First-principles data

At the r²SCAN+rVV10 level, amorphous C81H19 at 3.125 g/cm³ (remark: a learned potential made the glass; the glass is under strong stress) shows a Cahill-Pohl minimum thermal conductivity at 300 K of 1.9 W/(m K), a Cahill-Pohl minimum thermal conductivity at high temperature of 6.6 W/(m K), a longitudinal speed of sound of 16.2 km/s and a transverse speed of sound of 9.91 km/s.
At the DFT-r2SCAN level, ordered Hf0.75Ti0.25RhAs [P-43m, no. 215] (remark: without LO-TO splitting) shows a top optical phonon of 257 cm⁻¹.
At the DFT-r2SCAN level, KH2F3 [C2/c, no. 15] shows an electrons per atom (filled shells, K 3p) of 6.0, a band centre from the valence band top (filled shells, K 3p) of -8.80 eV, an electrons per atom (filled shells, H 1s) of 0.3, a band centre from the valence band top (filled shells, H 1s) of -4.68 eV, an electrons per atom (filled shells, F 2p) of 5.7 and a band centre from the valence band top (filled shells, F 2p) of -1.14 eV.
At the r²SCAN+rVV10 and r²SCAN level, strontium iodide (SrI2) [Pnma, no. 62] shows a mean longitudinal polar phonon of 18 meV.
At the r²SCAN+rVV10 level, sodium dysprosium erbium selenide (Na4Dy3ErSe8) [R-3m, no. 166] shows an electron mass (in the ab plane) of 0.47 m_e and an electron mass (along c) of 0.69 m_e.
According to DFT-r2SCAN, a dilute P dopant in orthorhombic dimolybdenum carbide (remark: it replaces C; with a chemical potential of -0.4 eV for the replaced atom) has a heat of solution from its element of 1.11 eV.
According to DFT-r2SCAN, CrRu3 [P63/mmc] has a unscreened plasma energy of free electrons of 5.15 eV, a least unscreened plasma energy over polarisations of 4.72 eV, a lowest plasmon of 10.53 eV, a sunlight absorbed by an opaque piece of 32 %, a daylight through a 10 nm film of 6 % and a width of hyperbolic range of 0.00 eV.
At the r²SCAN with HSE06 band edges level, the Ga self-interstitial in sodium gallium oxide (Na8Ga2O7) [P2_1/c, no. 14] shows a transition level above valence band (+1/0) of 3.90 eV and a transition level below conduction band (+1/0) of 0.08 eV.
At the DFT-r2SCAN level, the Sc-Ru-Al compound Sc2Ru2Al [Immm, no. 71] ((001) plane strained biaxially by -0.8%) shows a calculated band gap of 0.00 eV.
At the DFT-r2SCAN level, KCa7Si3O12F3 [P31c, no. 159] shows an electrons per atom (filled shells, K 3p) of 6.0, a band centre from the valence band top (filled shells, K 3p) of -11.74 eV, an electrons per atom (filled shells, Si 3p) of 0.9, a band centre from the valence band top (filled shells, Si 3p) of -3.29 eV, an electrons per atom (filled shells, O 2p) of 5.3 and a band centre from the valence band top (filled shells, O 2p) of -1.74 eV.
According to r²SCAN+rVV10 with HSE06 band edges, La substituting for Sr in strontium yttrium aluminum telluride (Sr2YAlTe5) [Cmc2_1, no. 36] (4a site (0, 0.12, 0), most favorable growth conditions for the defect) (remark: further charges may be stable) has a formation energy with Fermi level in mid gap of -0.22 eV.
At the DFT-r2SCAN level, cerium iron silicide (CeFeSi2) [P-1, no. 2] shows an elastic constant (C44) of 75.6 GPa, an elastic constant (C55) of 79.2 GPa, an elastic constant (C66) of 77.7 GPa, an elastic constant (C14) of -15.9 GPa, an elastic constant (C15) of -0.7 GPa and an elastic constant (C16) of -0.5 GPa.
According to DFT-r2SCAN, the Ba-Zn-Sn compound Ba2ZnSn2 [C2/m, no. 12] has a nearest neighbours (Zn–Sn) of 2.82 Å, a nearest neighbours (Ba–Sn) of 3.50 Å and a nearest neighbours (Ba–Zn) of 3.50 Å.
At the DFT-r2SCAN level, Al4PAsSb2 [I-4] shows a lattice constant a of 5.879 Å and a lattice constant c of 11.69 Å.
According to HSE12s+SOC, NbW2RuC4 [Cmm2] has a density of states within about 0.2 eV of the Fermi level of 0.171 states/eV per atom.
At the DFT-r2SCAN level, the Y-Fe-Al compound Y10FeAl3 [P6_3/mmc, no. 194] shows a mean Bader charge (Y) of 0.94 e, a mean Bader charge (Fe) of -2.86 e and a mean Bader charge (Al) of -1.90 e.
At the DFT-HSE06 level, rhombohedral lanthanum chromium oxide shows a calculated band gap of 4.47 eV. In experiments on LaCrO3 (orthorhombic, Pnma), the optical gap is 3.4 eV (optical measurement).
At the r²SCAN with spin–orbit coupling level, the Ba-Rh-Ir-Cu compound BaRhIrCu [R3m, no. 160] shows a spin magnetisation of 0.13 T.
According to DFT-r2SCAN, AcPO4 [P21/c] has a mean electron mass of 0.42 electron masses.
According to r²SCAN+rVV10, lutetium(III) selenide (Lu2Se3) [Fddd, no. 70] has an isochoric specific heat at 298 K of 0.205 J/(g K).
According to r²SCAN with HSE06 band edges, an O-site vacancy in low-temperature monoclinic barium bismuthate [P2_1/c, no. 14] (site 4e, (x, y, z) = (0.21, 0.73, 0.46), μ limit with the lowest defect E_form) (remark: further charges may be stable) has a formation energy with Fermi level at valence band top (charge +2) of -0.25 eV, a formation energy with Fermi level at valence band top (charge 0) of 0.70 eV and a formation energy with Fermi level at valence band top (charge -2) of 2.55 eV.
At the DFT-r2SCAN level, calcite-type gallium borate shows a density of 4.98 g/cm³, an energy above competing phases of -28 meV/atom and a cohesive energy of 5.85 eV/atom.
At the r²SCAN+rVV10 level, BSF [P2_1/m, no. 11] (at 300 kelvin) shows a lattice thermal conductivity within one 100 nm grain (a) of 0.62 W/(m K), a lattice thermal conductivity within one 100 nm grain (b) of 14 W/(m K) and a lattice thermal conductivity within one 100 nm grain (c) of 1.3 W/(m K).
According to DFT-r2SCAN, CsGdP4O12 [P2_1/c, no. 14] has a highest phonon frequency of 1329 cm-1, a highest longitudinal phonon frequency at gamma of 1323 cm-1, a mean phonon frequency of 504 cm-1, a Debye temperature of the mean phonon frequency of 967 K, a widest phonon gap of 94 cm-1 and a zero point energy of 93.8 meV/atom.
According to DFT-PBEsol, Ta2Mo2CN [P-3m1, no. 164] has a volume of 12.9 Å³ per atom.
At the DFT-r2SCAN level, silver zinc fluoride (Ag2Zn2F7) [Fd-3m, no. 227] shows an electrons per atom (filled shells, Ag 4d) of 9.6, a band centre from the Fermi level (filled shells, Ag 4d) of -1.73 eV, an electrons per atom (filled shells, Zn 3d) of 10, a band centre from the Fermi level (filled shells, Zn 3d) of -3.37 eV, an electrons per atom (filled shells, F 2p) of 5.7 and a band centre from the Fermi level (filled shells, F 2p) of -3.54 eV.
According to DFT-r2SCAN, the Hf-Au-In compound Hf3Au2In3 [P-62m, no. 189] (remark: metallic, and in good metals electrons carry most of the heat) has a bulk over shear modulus of 2.42, a longitudinal sound speed of 3.84 km/s, a transverse sound speed of 1.98 km/s, a mean sound speed of 2.22 km/s, a Debye temperature of 240 K and a minimum lattice thermal conductivity of 0.57 W/(m K).
According to DFT-r2SCAN, radium gadolinium silver sulfide (Ra2GdAg5S6) [C2/m, no. 12] has an energy above hull of 0.0 meV/atom, a cohesive energy of 3.99 eV/atom, a density of 6.60 g/cm³ and a formation energy with spin-orbit coupling of -1.197 eV/atom.
According to r²SCAN+rVV10, MgGeI4 [C2/m] has an energy above hull of 3 meV/atom, a cohesive energy of 2.71 eV/atom, a density of 4.78 g/cm³ and a formation energy with spin-orbit coupling of -0.746 eV/atom.
According to revPBE, beta-Na2S2 [P63/mmc] has an energy of formation of -0.81 eV per atom. When it is measured, the formation enthalpy is -398 kJ/mol (powder, 298.15 K, experimental value quoted from the National Bureau of Standards tables).
At the DFT-r2SCAN level, rhodium beryllium boride (RhBe2B) [Pnma, no. 62] shows a volume of 8.7 Å³ per atom.
According to r²SCAN with spin–orbit coupling, hole-type charge carriers in niobium tetrabromide (NbBr4) [C2/m, no. 12] (remark: The undoped crystal's own electrons and holes change the coefficient by 10 μV/K or more up to 10¹⁸ per cm³ at 600 K and up to 10¹⁹ at 900 K, and the second set's often at heavier doping and lower temperature too. Those values, of which some even have their sign reversed, hang on the gap, and on giving electrons and holes the same relaxation time. r2SCAN usually makes a gap too narrow. HSE06 gives these bands a gap of 1.75 eV; The holes are so heavy that they may hop rather than move in bands, which the calculation assumes) has a Seebeck coefficient at 300 K (doping 1e+18 per cm³) of 767 μV/K, a Seebeck coefficient at 300 K (doping 1e+19 per cm³) of 569 μV/K, a Seebeck coefficient at 300 K (doping 1e+20 per cm³) of 370 μV/K and a Seebeck coefficient at 300 K (doping 1e+21 per cm³) of 161 μV/K.